Simulation summary

Task: estimate the r2SCAN result for Gd2CoSn4 in Amm2.
Answer: E_above_hull 35 meV/atom, cohesive energy (E_coh) 4.18 eV atom⁻¹, Fermi-level density of states 0.45 per eV per atom, Sommerfeld constant without mass enhancement 7.49 mJ/(mol K²), crystallographic density Dx 8.34 g/cm^3 and formation energy E_f calculated with spin–orbit coupling (SOC) -0.496 eV atom⁻¹

Q: What does r2SCAN give for BaMg3Cu in Pm-3m, cubic?
A: The E_above_hull is 70 meV/atom, the cohesive energy (E_coh) is 2.24 eV atom⁻¹, the Fermi-level density of states is 0.33 per eV per atom, the Sommerfeld constant without mass enhancement is 3.90 mJ/(mol K²) and the crystallographic density Dx is 3.37 g/cm^3.

Q: What does r2SCAN give for TiMoRh6 in P4/mmm, tetragonal?
A: The E_above_hull is 0.0 meV/atom, the cohesive energy (E_coh) is 5.85 eV atom⁻¹, the Fermi-level density of states is 0.50 per eV per atom, the Sommerfeld constant without mass enhancement is 9.36 mJ/(mol K²) and the crystallographic density Dx is 11.31 g/cm^3.

Task: estimate the r2SCAN result for HfTiRh6 in P4/mmm, tetragonal.
Answer: E_above_hull 7 meV/atom, cohesive energy (E_coh) 6.18 eV atom⁻¹, Fermi-level density of states 0.85 per eV per atom, Sommerfeld constant without mass enhancement 15.92 mJ/(mol K²), crystallographic density Dx 12.09 g/cm^3 and formation energy E_f calculated with spin–orbit coupling (SOC) -0.717 eV atom⁻¹

Task: estimate the r2SCAN result for HfMnGa2 in Pnma, orthorhombic.
Answer: E_above_hull 0.0 meV/atom, cohesive energy (E_coh) 4.25 eV atom⁻¹, Fermi-level density of states 0.51 per eV per atom, Sommerfeld constant without mass enhancement 4.80 mJ/(mol K²), crystallographic density Dx 9.60 g/cm^3 and formation energy E_f calculated with spin–orbit coupling (SOC) -0.430 eV atom⁻¹

Q: What does r2SCAN+rVV10 give for Sc3In2Se6 in C2/m, monoclinic?
A: The E_above_hull is 70 meV/atom, the cohesive energy (E_coh) is 4.56 eV atom⁻¹, the Fermi-level density of states is 0.30 per eV per atom, the Sommerfeld constant without mass enhancement is 7.8 mJ/(mol K²) and the crystallographic density Dx is 5.02 g/cm^3.

Task: estimate the r2SCAN result for SrMg5Ni2 in Immm.
Answer: E_above_hull 81 meV/atom, cohesive energy (E_coh) 2.50 eV atom⁻¹, Fermi-level density of states 0.63 per eV per atom, Sommerfeld constant without mass enhancement 11.92 mJ/(mol K²) and crystallographic density Dx 3.13 g/cm^3

Q: What does r2SCAN give for Pd12Au3Al in P4/mmm, tetragonal?
A: The E_above_hull is 10 meV/atom, the cohesive energy (E_coh) is 4.15 eV atom⁻¹, the Fermi-level density of states is 1.01 per eV per atom, the Sommerfeld constant without mass enhancement is 38.2 mJ/(mol K²), the crystallographic density Dx is 12.87 g/cm^3 and the formation energy E_f calculated with spin–orbit coupling (SOC) is -0.210 eV atom⁻¹.

Task: estimate the r2SCAN result for Cu3PS4 in P-43m, cubic.
Answer: E_above_hull 40 meV/atom, cohesive energy (E_coh) 3.69 eV atom⁻¹, Fermi-level density of states 0.019 per eV per atom, Sommerfeld constant without mass enhancement 0.40 mJ/(mol K²) and crystallographic density Dx 4.23 g/cm^3

Q: What does r2SCAN give for MgPt4CuGa2 in R-3m, rhombohedral?
A: The E_above_hull is 70 meV/atom, the cohesive energy (E_coh) is 4.85 eV atom⁻¹, the Fermi-level density of states is 0.42 per eV per atom, the Sommerfeld constant without mass enhancement is 8.00 mJ/(mol K²), the crystallographic density Dx is 14.49 g/cm^3 and the formation energy E_f calculated with spin–orbit coupling (SOC) is -0.563 eV atom⁻¹.

Q: What does r2SCAN give for WFe5Pt6 in Cmmm, orthorhombic?
A: The E_above_hull is 27 meV/atom, the cohesive energy (E_coh) is 5.75 eV atom⁻¹, the Fermi-level density of states is 0.54 per eV per atom, the Sommerfeld constant without mass enhancement is 15.2 mJ/(mol K²), the crystallographic density Dx is 16.01 g/cm^3 and the formation energy E_f calculated with spin–orbit coupling (SOC) is -0.288 eV atom⁻¹.

Q: What does r2SCAN give for Pd5AgBi in P4/mmm, tetragonal?
A: The E_above_hull is 62 meV/atom, the cohesive energy (E_coh) is 3.78 eV atom⁻¹, the Fermi-level density of states is 0.55 per eV per atom, the Sommerfeld constant without mass enhancement is 9.03 mJ/(mol K²), the crystallographic density Dx is 11.44 g/cm^3 and the formation energy E_f calculated with spin–orbit coupling (SOC) is -0.092 eV atom⁻¹.

Task: estimate the r2SCAN result for Sc2H4S in R-3m, rhombohedral.
Answer: E_above_hull 8 meV/atom, cohesive energy (E_coh) 3.91 eV atom⁻¹, Fermi-level density of states 0.007 per eV per atom, Sommerfeld constant without mass enhancement 0.112 mJ/(mol K²) and crystallographic density Dx 3.12 g/cm^3

Q: What does r2SCAN+rVV10 give for AuSn2Bi in R3m, rhombohedral?
A: The E_above_hull is 103 meV/atom, the cohesive energy (E_coh) is 3.30 eV atom⁻¹, the Fermi-level density of states is 0.56 per eV per atom, the Sommerfeld constant without mass enhancement is 5.28 mJ/(mol K²), the crystallographic density Dx is 9.93 g/cm^3 and the formation energy E_f calculated with spin–orbit coupling (SOC) is 0.007 eV atom⁻¹.

Task: estimate the r2SCAN result for LaY2InO in P4/mmm, tetragonal.
Answer: E_above_hull 51 meV/atom, cohesive energy (E_coh) 5.02 eV atom⁻¹, Fermi-level density of states 0.60 per eV per atom, Sommerfeld constant without mass enhancement 7.10 mJ/(mol K²) and crystallographic density Dx 6.35 g/cm^3

Task: estimate the r2SCAN result for AgAuTeS3 in P21/m, monoclinic.
Answer: E_above_hull 18 meV/atom, cohesive energy (E_coh) 2.98 eV atom⁻¹, Fermi-level density of states 0.012 per eV per atom, Sommerfeld constant without mass enhancement 0.18 mJ/(mol K²), crystallographic density Dx 6.26 g/cm^3 and formation energy E_f calculated with spin–orbit coupling (SOC) -0.081 eV atom⁻¹

Q: What does r2SCAN give for YGaSn in I41md, tetragonal?
A: The E_above_hull is 190 meV/atom, the cohesive energy (E_coh) is 3.92 eV atom⁻¹, the Fermi-level density of states is 0.41 per eV per atom, the Sommerfeld constant without mass enhancement is 2.91 mJ/(mol K²), the crystallographic density Dx is 6.34 g/cm^3 and the formation energy E_f calculated with spin–orbit coupling (SOC) is -0.517 eV atom⁻¹.

Q: What does r2SCAN+U give for CuMnTeO6 in P42nm, tetragonal?
A: The E_above_hull is 0.0 meV/atom, the Fermi-level density of states is 0.16 per eV per atom, the Sommerfeld constant without mass enhancement is 3.33 mJ/(mol K²), the crystallographic density Dx is 6.07 g/cm^3 and the formation energy E_f calculated with spin–orbit coupling (SOC) is -1.292 eV atom⁻¹.

Task: estimate the r2SCAN result for Zr5In3 in Cmmm, orthorhombic.
Answer: E_above_hull 58 meV/atom, cohesive energy (E_coh) 4.77 eV atom⁻¹, Fermi-level density of states 0.76 per eV per atom, Sommerfeld constant without mass enhancement 14.32 mJ/(mol K²) and crystallographic density Dx 7.46 g/cm^3

Task: estimate the r2SCAN result for MgZrAuZn in F-43m, cubic.
Answer: E_above_hull 29 meV/atom, cohesive energy (E_coh) 3.54 eV atom⁻¹, Fermi-level density of states 0.39 per eV per atom, Sommerfeld constant without mass enhancement 3.68 mJ/(mol K²), crystallographic density Dx 8.67 g/cm^3 and formation energy E_f calculated with spin–orbit coupling (SOC) -0.483 eV atom⁻¹

Task: estimate the r2SCAN result for Ni8Zn in I4/mmm, tetragonal.
Answer: E_above_hull 22 meV/atom, cohesive energy (E_coh) 4.33 eV atom⁻¹, Fermi-level density of states 1.10 per eV per atom, Sommerfeld constant without mass enhancement 23.22 mJ/(mol K²) and crystallographic density Dx 9.22 g/cm^3

Task: estimate the r2SCAN result for Ti6RhBi2 in P-62m, hexagonal.
Answer: E_above_hull 83 meV/atom, cohesive energy (E_coh) 4.54 eV atom⁻¹, Fermi-level density of states 0.46 per eV per atom, Sommerfeld constant without mass enhancement 9.72 mJ/(mol K²), crystallographic density Dx 7.90 g/cm^3 and formation energy E_f calculated with spin–orbit coupling (SOC) -0.282 eV atom⁻¹

Task: estimate the r2SCAN result for BaLaPd10 in Pmmm, orthorhombic.
Answer: E_above_hull 0.0 meV/atom, cohesive energy (E_coh) 4.40 eV atom⁻¹, Fermi-level density of states 0.96 per eV per atom, Sommerfeld constant without mass enhancement 27.1 mJ/(mol K²) and crystallographic density Dx 9.82 g/cm^3

Task: estimate the r2SCAN result for SrNi2As2 in P4/nmm, tetragonal.
Answer: E_above_hull 27 meV/atom, cohesive energy (E_coh) 4.07 eV atom⁻¹, Fermi-level density of states 0.65 per eV per atom, Sommerfeld constant without mass enhancement 7.60 mJ/(mol K²) and crystallographic density Dx 6.85 g/cm^3
Measurements on SrNi2As2 (I4/mmm) find a Sommerfeld coefficient of 8.7 mJ/(mol K²) (from 0.7 to 3 K, from the heat capacity, on a single crystal).

Q: What does r2SCAN give for Ir2FeSi in Cmcm, orthorhombic?
A: The E_above_hull is 95 meV/atom, the cohesive energy (E_coh) is 6.29 eV atom⁻¹, the Fermi-level density of states is 0.43 per eV per atom, the Sommerfeld constant without mass enhancement is 4.08 mJ/(mol K²), the crystallographic density Dx is 14.4 g/cm^3 and the formation energy E_f calculated with spin–orbit coupling (SOC) is -0.375 eV atom⁻¹.

Task: estimate the r2SCAN result for ScMg5Au6 in Immm.
Answer: E_above_hull 13 meV/atom, cohesive energy (E_coh) 3.41 eV atom⁻¹, Fermi-level density of states 0.35 per eV per atom, Sommerfeld constant without mass enhancement 9.8 mJ/(mol K²), crystallographic density Dx 10.44 g/cm^3 and formation energy E_f calculated with spin–orbit coupling (SOC) -0.669 eV atom⁻¹

Q: What does r2SCAN+rVV10 give for BaAgBi in P-6m2, hexagonal?
A: The E_above_hull is 39 meV/atom, the cohesive energy (E_coh) is 3.40 eV atom⁻¹, the Fermi-level density of states is 0.03 per eV per atom, the Sommerfeld constant without mass enhancement is 0.18 mJ/(mol K²), the crystallographic density Dx is 7.58 g/cm^3 and the formation energy E_f calculated with spin–orbit coupling (SOC) is -0.736 eV atom⁻¹.

Q: What does r2SCAN give for Ca3Cu2Al7 in R-3m?
A: The E_above_hull is 4 meV/atom, the cohesive energy (E_coh) is 3.62 eV atom⁻¹, the Fermi-level density of states is 0.36 per eV per atom, the Sommerfeld constant without mass enhancement is 10.3 mJ/(mol K²) and the crystallographic density Dx is 3.17 g/cm^3.

Task: estimate the r2SCAN result for Ba3PtAg in Cmmm.
Answer: E_above_hull 66 meV/atom, cohesive energy (E_coh) 3.41 eV atom⁻¹, Fermi-level density of states 0.54 per eV per atom, Sommerfeld constant without mass enhancement 6.35 mJ/(mol K²), crystallographic density Dx 5.83 g/cm^3 and formation energy E_f calculated with spin–orbit coupling (SOC) -0.445 eV atom⁻¹

Task: estimate the r2SCAN result for Ce3CBi in Pm-3m, cubic.
Answer: E_above_hull 5 meV/atom, cohesive energy (E_coh) 4.99 eV atom⁻¹, Fermi-level density of states 1.44 per eV per atom, Sommerfeld constant without mass enhancement 17.00 mJ/(mol K²), crystallographic density Dx 8.19 g/cm^3 and formation energy E_f calculated with spin–orbit coupling (SOC) -0.610 eV atom⁻¹

Q: What does r2SCAN give for YPd3Ge2 in C2/m, monoclinic?
A: The E_above_hull is 0.0 meV/atom, the cohesive energy (E_coh) is 4.84 eV atom⁻¹, the Fermi-level density of states is 0.45 per eV per atom, the Sommerfeld constant without mass enhancement is 6.42 mJ/(mol K²) and the crystallographic density Dx is 8.74 g/cm^3.

Q: What does r2SCAN give for Cu2PdSe3 in C2/m, monoclinic?
A: The E_above_hull is 72 meV/atom, the cohesive energy (E_coh) is 3.44 eV atom⁻¹, the Fermi-level density of states is 0.69 per eV per atom, the Sommerfeld constant without mass enhancement is 9.78 mJ/(mol K²) and the crystallographic density Dx is 6.75 g/cm^3.